First-principles data

Sc4RuPd3 in P4/mmm was studied in r2SCAN meta-GGA, where its average volume per atom equals 17 A^3/atom. Within PET-OMAD-S (machine-learned potential), B3P2As in P3m1 is found to have an average volume per atom of 12 A^3/atom. Within SCAN+rVV10, TaSe2H in R3m is found to have an average volume per atom of 17 A^3/atom. Within HSE12s+SOC, NiAgIn4 in P4/mmm is found to have an average volume per atom of 22 A^3/atom. Within DFT (PBEsol), BaAgZn2Ga in Imm2 (at 2 GPa) is found to have an average volume per atom of 21 A^3/atom. Within DFT-LDA, orthorhombic SiS2 (+1.5% uniaxial strain along [100]) (remark: doubtful: it relaxed to a cell whose proportions differ from the given one's by over 8%) is found to have an average volume per atom of 23 A^3/atom. In experiments on unstrained SiS2 (Ibam), the volume is 24.65 Å³/atom (diffraction). Na15In(CN2)8 in Cm (no spin) was studied in r2SCAN meta-GGA, where its average volume per atom equals 13 A^3/atom. InGe3N3 in C2/m was studied in r2SCAN meta-GGA, where its average volume per atom equals 17 A^3/atom. Pt5Si2 in C2/c was studied in DFT (PBEsol), where its average volume per atom equals 15 A^3/atom. MgIrTaO6 in P42nm was studied in r2SCAN meta-GGA, where its average volume per atom equals 11 A^3/atom. Within r2SCAN meta-GGA, Ca3Pd2Au4 in C2/m is found to have an average volume per atom of 22 A^3/atom. SrGe2 in P-3m1 was studied in MS2, where its average volume per atom equals 25 A^3/atom. As measured, SrGe2 (P-3m1) has a volume of 25.11 Å³/atom (diffraction). C6H16Al2Cl4N2 in P-1 was studied in r2SCAN+D3(BJ), where its average volume per atom equals 11 A^3/atom. Ti2Ni3 in Cmcm was studied in r2SCAN meta-GGA, where its average volume per atom equals 13 A^3/atom. Within DFT (PBEsol), HfRuGe in Pnma (+1% biaxial strain in the (100) plane) is found to have an average volume per atom of 16 A^3/atom. MgCu7O8 in Cm was studied in r2SCAN meta-GGA, where its average volume per atom equals 11 A^3/atom. Within r2SCAN meta-GGA, Hf4W2Al3C3 in C2/c is found to have an average volume per atom of 15 A^3/atom. double perovskite Ba2ScNbO6 in Fm-3m was studied in DFT (PBEsol), where its average volume per atom equals 14 A^3/atom. Within r2SCAN+U, CuCoF7 in Imma is found to have an average volume per atom of 13 A^3/atom. Within rSCAN, ordered Sr0.75Ca0.25S in Pm-3m is found to have an average volume per atom of 26 A^3/atom. Within r2SCAN meta-GGA, L12 YPt3 in Pm-3m is found to have an average volume per atom of 17 A^3/atom. When YPt3 (Pm-3m) is measured, the volume is 16.84 Å³/atom (diffraction). Within r2SCAN meta-GGA, Zr2Ir3In2 in R-3m is found to have an average volume per atom of 19 A^3/atom. Zn2FeTi2AsP6O24 in R3 was studied in r2SCAN+U, where its average volume per atom equals 12 A^3/atom. Within r2SCAN meta-GGA, Mg3Ti4Co4Cu3Sb7 in R3 is found to have an average volume per atom of 18 A^3/atom.